compound, symmetry, case, observed, method, remark, result
InCuY, P-62m, -, -, "phonons alone in PBEsol, at 300 K", -, electron λ_mfp(300 K) 8.0 nm
LiPdH2, R-3m, -, -, r2SCAN, -, heat of formation -0.26 eV atom⁻¹
monoclinic HfO2 (010), -, slab thickness = 10.4 Å, "bulk HfO2 (monoclinic, P21/c): smallest direct gap = 5.61 eV (powder, 300 K, diffuse reflectance)", HSE03, -, theoretical minimum direct band gap 2.730 eV
chalcopyrite GaLiTe2, I-42d, under 0.5 GPa pressure, -, PET-OMAD-S (machine-learned potential), -, modulus of rigidity (Hill average) 12.62 GPa; E_VRH 33.30 GPa; C11 41.26 GPa; C12 22.68 GPa; C13 26.57 GPa; C33 43.74 GPa
RuTaGe, P4/nmm, -, -, r2SCAN, -, C33 407.4 GPa; C44 54.06 GPa; intraband plasma frequency ω_p (isotropic average) 4.425 eV; unscreened plasma energy in the basal plane 4.427 eV; intraband plasma frequency ω_p (E ∥ c) 4.421 eV; direction-averaged resistivity scaling figure of merit (ρ_0λ) 11.81 10⁻¹⁶ Ω m²
Os5Ni3, P-6m2, -, -, r2SCAN, -, shear modulus 153 GPa; Young's modulus E 400 GPa
Zr7N8, Fm-3m, -, -, r2SCAN+rVV10, -, heat of formation -1.94 eV atom⁻¹
ScSbTe, P4/nmm, -, -, "PBEsol, quasi-harmonic to first order", -, mean linear thermal expansivity at 300 K calculated with the PBEsol functional 14.2 10⁻⁶/K; DFT-PBEsol average linear TEC in the range 300–1000 K 14.7 10⁻⁶/K; PBEsol Grüneisen parameter γ at 300 K 1.84
LaCr12B6, R-3m, -, -, PBEsol, -, net magnetic moment μ 0.00 μ_B/atom
AlTcW2Si5, Fmm2, -, -, r2SCAN, -, atomic volume 13.4 A^3/atom
CaLi2SiO4, I-42m, -, -, r2SCAN+rVV10, -, net magnetic moment μ 0.00 μ_B/atom
zinc-blende BP, F-43m, "+1.5% biaxial strain in the (110) plane, other dimensions held", -, PBE, -, directional harmonic mean hole mass ⟨1/m_h*⟩⁻¹ 0.281 m₀; strain energy per atom 6.363 meV per atom; mean in-plane stress σ_∥ (positive = tensile) 6.201 GPa
zincblende ZnSe, F-43m, -, band gap = 2.7 eV (bulk), HSE06, -, theoretical minimum direct band gap 2.522 eV
WNiCuO4, Cmcm, -, -, PBE+U, -, heat of formation -1.31 eV atom⁻¹
NaNi3O6, C2/m, -, -, r2SCAN+U, the magnetic order is undecided, largest atomic magnetic moment 0.93 μB; saturation magnetization 0.10 T; min(E_non-FM) − E_FM 0.0 meV per magnetic atom
YCo3B2, P6/mmm, -, -, r2SCAN, -, crystal density 7.42 g/cm³; ΔE vs. competing phases 34 meV per atom; crystal binding energy relative to isolated atoms 5.52 eV atom⁻¹; DOS at E_F 0.32 per eV per atom